formula & space group & system & theory & result & experimental value \\
\hline
ordered Sr0.5Ca0.5RuSi0.25Ge0.75 & I4mm & - & PBEsol+DMFT & electronic specific-heat coefficient γ 2.595 mJ/(mol K²) & - \\
TiPbO3 & P2_1/m & - & DFT-PBEsol & lowest zone-center optical phonon frequency (negative if imaginary) 44.60 cm⁻¹; average linear CTE at 300 K 15.75 ×10⁻⁶ K⁻¹; Grüneisen parameter at 300 K 0.790; C_p at 300 K 100.70 J/(mol K); entropy S at T = 298.15 K 126.95 J/(mol K) & TiPbO3 (P4mm): heat capacity 104.4 J/(mol K) (298 K); TiPbO3 (distorted CaTiO3 type, P4mm): standard entropy 26.75 cal/(mol K) (298 K); TiPbO3 (P4mm): linear thermal expansion coefficient -6.63 10⁻⁶/K (298 to 763 K, mean coefficient of the unit-cell volume) \\
ScPd2Cu & Fm-3m & - & DFT (r2SCAN) & energy above the hull (EAH) 78 meV atom⁻¹; cohesive energy 4.67 eV/atom; electronic density of states at the Fermi level N(E_F) 0.59 per eV per atom; bare Sommerfeld coefficient 5.60 mJ/(mol K²); ρ 8.75 g/cm^3 & - \\
Pt4PdMgAs & P4/mmm & - & DFT (r2SCAN) & energy above the hull (EAH) 7 meV atom⁻¹; cohesive energy 5.01 eV/atom; electronic density of states at the Fermi level N(E_F) 0.31 per eV per atom; bare Sommerfeld coefficient 5.04 mJ/(mol K²); ρ 14.77 g/cm^3; E_form (SOC) -0.489 eV/atom & - \\
L12 Pd3Sn & Pm-3m & +1.2% biaxial strain in the (001) plane & PBEsol+DMFT & electronic specific-heat coefficient γ 1.596 mJ/(mol K²) & - \\
SnAl4Co5 & P4/mmm & - & PBEsol+DMFT & electronic specific-heat coefficient γ 14.15 mJ/(mol K²) & - \\
La12ScIn3 & P4/mmm & - & DFT (r2SCAN) & energy above the hull (EAH) 22 meV atom⁻¹; cohesive energy 3.92 eV/atom; electronic density of states at the Fermi level N(E_F) 1.19 per eV per atom; bare Sommerfeld coefficient 45.0 mJ/(mol K²); ρ 6.42 g/cm^3 & - \\
YRuGa4 & P21/m & - & DFT (r2SCAN) & energy above the hull (EAH) 92 meV atom⁻¹; cohesive energy 4.14 eV/atom; electronic density of states at the Fermi level N(E_F) 0.36 per eV per atom; bare Sommerfeld coefficient 5.04 mJ/(mol K²); ρ 7.36 g/cm^3 & - \\
Zr3Ti2 & C2/c & - & DFT (r2SCAN) & energy above the hull (EAH) 56 meV atom⁻¹; cohesive energy 5.23 eV/atom; electronic density of states at the Fermi level N(E_F) 0.85 per eV per atom; bare Sommerfeld coefficient 10.00 mJ/(mol K²); ρ 5.83 g/cm^3 & - \\
Pd3Mg5 & P-62m & - & DFT (r2SCAN) & energy above the hull (EAH) 40 meV atom⁻¹; cohesive energy 3.14 eV/atom; electronic density of states at the Fermi level N(E_F) 0.34 per eV per atom; bare Sommerfeld coefficient 6.40 mJ/(mol K²); ρ 5.33 g/cm^3 & - \\
Al6Pt2TiTa3 & P3m1 & - & PBEsol+DMFT & electronic specific-heat coefficient γ 13.92 mJ/(mol K²) & - \\
Y4AsTe3 & Cmmm & - & r2SCAN+rVV10 & energy above the hull (EAH) 18 meV atom⁻¹; cohesive energy 5.16 eV/atom; electronic density of states at the Fermi level N(E_F) 0.42 per eV per atom; bare Sommerfeld coefficient 7.84 mJ/(mol K²); ρ 6.05 g/cm^3; E_form (SOC) -1.658 eV/atom & - \\
InZr3 & Pm-3n & - & DFT (r2SCAN) & lowest zone-center optical phonon frequency (negative if imaginary) 95.99 cm⁻¹; average linear CTE at 300 K 8.952 ×10⁻⁶ K⁻¹; Grüneisen parameter at 300 K 1.489; C_p at 300 K 100.16 J/(mol K); entropy S at T = 298.15 K 152.56 J/(mol K) & - \\
Hf3TaMn8 & P1 & - & DFT (r2SCAN) & energy above the hull (EAH) 27 meV atom⁻¹; cohesive energy 4.54 eV/atom; electronic density of states at the Fermi level N(E_F) 0.70 per eV per atom; bare Sommerfeld coefficient 19.9 mJ/(mol K²); ρ 10.35 g/cm^3; E_form (SOC) -0.142 eV/atom & - \\
Sr2BaS3 & Immm & - & r2SCAN+rVV10 & heat capacity C_v at 50 K 48.6 J/(mol K); heat capacity C_v at 100 K 101.4 J/(mol K); heat capacity C_v at 200 K 134.4 J/(mol K); heat capacity C_v at 298 K 142.2 J/(mol K); heat capacity C_v at 600 K 147.6 J/(mol K); heat capacity C_v at 1000 K 148.8 J/(mol K) & - \\
AgPdY2 & P4/mmm & -2% biaxial strain parallel to (110) & PBEsol+DMFT & electronic specific-heat coefficient γ 7.776 mJ/(mol K²) & - \\